Calculated properties

We ran Boltzmann equation in r2SCAN on ordered Mg0.5Zn0.5S (space group #115) and found that its fraction of the phonon thermal conductivity carried by interband tunneling at room temperature (r2SCAN BTE) is 0.53 %, its κ_ph anisotropy ratio (max/min, 300 K, r2SCAN-BTE) is 1.26, its lattice thermal conductivity along the least conductive direction at room temperature (BTE, r2SCAN) is 15.03 W m⁻¹ K⁻¹, its mean phonon Γ/ω (r2SCAN, 300 K) is 1.0 % and its lattice thermal conductivity (κ_xx + κ_yy + κ_zz)/3 at room temperature (r2SCAN, BTE) is 17.61 W m⁻¹ K⁻¹. When positive charge carriers (holes) in Cs2S3Si (space group #12) is calculated with HSE06 with spin–orbit coupling (remark: The holes are so heavy that they may hop rather than move in bands, which the calculation assumes), the Seebeck coefficient at 900 K and a carrier concentration of 1e+18 cm⁻³ is 803 μV K⁻¹, the Seebeck coefficient at 900 K and a carrier concentration of 1e+19 cm⁻³ is 604 μV K⁻¹, the Seebeck coefficient at 900 K and a carrier concentration of 1e+20 cm⁻³ is 406 μV K⁻¹ and the Seebeck coefficient at 900 K and a carrier concentration of 1e+21 cm⁻³ is 208 μV K⁻¹. We ran HSEsol on a 2D sheet of thallium indium sulfide (Tl5InS4) (space group #12) (1-layer slab) and found that its calculated direct band gap is 1.773 eV. We ran r2SCAN on tridymite-type aluminum orthophosphate (space group #186) and found that its hole effective mass m_h* in the (001) plane is 2.5 m₀ and its m_h* along c is 2.3 m₀. When Cu3S3TeV (space group #160) (T = 300 K) is calculated with r2SCAN, the median mean free path of heat-carrying phonons is 110 nm, the median v_g (heat carriers) is 2.1 km s⁻¹ and the median τ_ph (heat carriers) is 50 ps. When MgZr3Tc2 intermetallic (space group #123) is calculated with r2SCAN, the N(E_F) is 0.64 per eV per atom. We ran r2SCAN on La3Pd8Ag intermetallic (space group #160) and found that its N(E_F) is 0.33 per eV per atom. When AsK3S11Ta2 (space group #9) is calculated with r2SCAN, the E(VB) − E(VB−1) is 0.00 eV. When AgCuHgGeS4 (space group I-4) is calculated with GW (G0W0@HSE06), the QP renormalization factor Z_VBM is 0.75 and the Z factor at the conduction band edge is 0.79. When TaNb7Mn16Sn8 (space group Fm-3m) (double counting: fixed, bands: pbesol, kelvin: 600) is calculated with PBEsol+DMFT at 600 K with a fixed double counting, the DMFT magnetic-ion character of the band-edge states (lesser of the two edge values, 0 if there is no gap or a broad band defines it) is 0.00 %. We ran r2SCAN on NiPdSi2 (space group P21/m) and found that its real part of the dielectric constant at a wavelength of 633 nm is 5.6 and its dielectric loss factor ε″ at 633 nm wavelength is 18. When electrons in CsLuCdTe3 (space group Cmcm) is calculated with HSE06 with spin–orbit coupling, the Seebeck coefficient at 900 K and a carrier concentration of 1e+18 cm⁻³ is -605 μV K⁻¹, the Seebeck coefficient at 900 K and a carrier concentration of 1e+19 cm⁻³ is -407 μV K⁻¹, the Seebeck coefficient at 900 K and a carrier concentration of 1e+20 cm⁻³ is -215 μV K⁻¹ and the Seebeck coefficient at 900 K and a carrier concentration of 1e+21 cm⁻³ is -73 μV K⁻¹. We ran r2SCAN+rVV10 on Sn5AsSe4 (space group I4/m) and found that its unscreened Drude ħω_p is 3.86 eV, its smallest eigenvalue of the unscreened plasma frequency tensor is 3.64 eV, its lowest plasmon frequency is 15.73 eV, its solar absorptivity of the opaque material is 41 %, its luminous transmittance of a 10 nm thick film is 8 % and its width of the hyperbolic frequency range is 0.00 eV. When zinc manganese tungsten oxide (Zn2MnWO6) (space group #146) is calculated with r2SCAN+U shifted to the HSE06 gap, the n(E ⊥ c) at 589 nm is 2.37 and the refractive index at 589 nm for light polarized along c is 2.31. When V4CrMo intermetallic (space group #65) is calculated with r2SCAN, the B_0 is 217 GPa. We ran BEEF-vdW on a Bi substitutional on Te (next to 1 La, 3 Na and 2 Sb) in LaNa2SbTe4 (space group #10) (substituted fraction x = 1/16) and found that its net spin magnetization integrated over the cell is 0.987 Bohr magnetons and its highest spin magnetic moment among all atomic sites is 0.272 Bohr magnetons. We ran PBEsol+DMFT on Sn4Co2PdNi intermetallic (space group #38) and found that its largest persistent d-electron local moment in the paramagnet is 0.314 Bohr magnetons, its max. instantaneous d moment is 1.397 Bohr magnetons and its quasi-particle mass in units of the bare band mass is 1.416. When α-cuprous aluminum chloride is calculated with r2SCAN, the ε(0) is 4.5. We ran r2SCAN with HSE06 band edges on a N substitutional on O in melilite-type dibarium magnesium disilicate (2c (0, 0.5, 0.86)) and found that its number of unpaired spins in charge state +1 is 2, its number of unpaired spins in charge state 0 is 1 and its number of unpaired spins in charge state -1 is 0.00. We ran PBEsol on rutile germanium oxide (+1% [110] uniaxial strain) and found that its mean atomic volume is 9.5 Å³ per atom. Experiment gives unstrained GeO2 (P42/mnm) a volume of 9.22 Å³/atom (diffraction). We ran PET-OMAD-S (machine-learned potential) on lithium silver aluminum selenide (LiAgAl2Se4) (space group #121) and found that its elastic stiffness constant C44 is 19.03 GPa, its ν_H is 0.340, its v_L (polycrystal) is 4.101 km s⁻¹, its isotropic aggregate V_S is 2.021 km s⁻¹ and its Debye characteristic temperature from elastic data is 236.6 K. When cesium magnesium hydride (Cs2MgH4) (space group #139) is calculated with HSE06, the electronic contribution to the dielectric constant is 3.37, the RI is 1.84, the birefringence δ is 0.059, the below-bandgap Fresnel reflectance is 0.087 and the electronic polarizability α_e is 14.4 Å³ per formula unit. We ran r2SCAN on 189Os Mössbauer spectroscopy of cesium strontium osmium oxide (CsSr2OsO5) (space group #71) and found that its δ(Os) relative to the ¹⁸⁹Ir source is 0.12 mm/s. When sodium calcium tantalum oxide (Na2Ca2Ta3O10) (space group #139) is calculated with r2SCAN, the C11 is 332 GPa, the C12 is 56.5 GPa, the C13 is 62.9 GPa, the C33 is 195 GPa and the C66 is 50.3 GPa.